DFT results

formula & space group & system & theory & remark & result & expt. \\
\hline
ordered PbS$_{0.5}$Se$_{0.5}$ & R$\bar{3}$m, no. 166 & pressurized to 2 GPa & HSE06 & - & theoretical energy band gap 0.8 eV & PbS0.5Se0.5 (alloy, Fm-3m) at ambient pressure: band gap = 0.33 eV (300 K) \\
ordered Ba$_{0.25}$Ca$_{0.75}$S & Pm$\bar{3}$m, no. 221 & - & PBEsol & - & V/N 25 Å3/atom & - \\
RuAsP & P2$_1$/c, no. 14 & - & r²SCAN+rVV10 & without LO-TO splitting & highest phonon wavenumber at q = 0 (without LO–TO splitting) 448 cm-1 & - \\
TlSbO$_2$ (100) surface & P2$_1$/m, no. 11 & - & r²SCAN+rVV10 & - & surface ionization potential (semilocal DFT) 5.14 eV; surface EA (semi-local DFT) 2.79 eV & - \\
Mn$_3$Ni$_3$AsP$_2$ & P$\bar{6}$, no. 174 & - & PBE & not the ground state & lattice constant a 5.958 angstrom; cell parameter along the c axis 3.491 angstrom; ρ 7.392 g cm⁻³; average nearest-neighbor distance 2.295 angstrom & - \\
Mg$_6$HfO$_8$ & Fm$\bar{3}$m, no. 225 & - & r2SCAN & - & high-frequency dielectric constant 3.15; lowest optical phonon frequency at Γ 154 cm-1; highest Γ-point phonon frequency including LO–TO splitting 698 cm-1 & - \\
Rb$_4$Ra$_2$SnAs$_4$ & Cc, no. 9 & - & r²SCANh & - & V/N 39 Å3/atom & - \\
Li15SnSb2 & P-3m1 & - & r2SCAN & - & ρ(300 K) for 8 nm × 8 nm wire from r2SCAN 49.3 uOhm cm & - \\
CsAgTiSe$_3$ & Cmcm, no. 63 & - & r²SCAN+rVV10 & - & ρ 5.54 g cm⁻³; signed distance to the hull of all other phases (positive above) 133 meV/atom; cohesive energy (E$_{coh}$) 3.85 eV/atom; density of states at the Fermi energy 0.12 per eV per atom & - \\
Y$_6$ScAlN$_8$ & C2/m, no. 12 & - & PBEsol & doubtful: the gap is so narrow that the bands may be crossed or inverted & theoretical minimum vertical band gap 0.447 eV & - \\
LiBa$_2$Mg$_2$N$_3$ & P6$_3$/mmc, no. 194 & gap: HSE06, wavelength: 589, thickness: 50 & an independent-particle absorption spectrum (r²SCAN, shifted to HSE06's gap) & - & theoretical absorption onset relative to the band gap 0.16 eV; refractive index n (λ = 589 nm) 2.97; birefringence Δn at 589 nm 0.497 & - \\
B-Gd$_2$O$_3$ & - & - & r2SCAN & - & ρ 8.32 g cm⁻³; signed distance to the hull of all other phases (positive above) 21 meV/atom; cohesive energy (E$_{coh}$) 7.01 eV/atom & density = 8220 kg/m³ (monoclinic) \\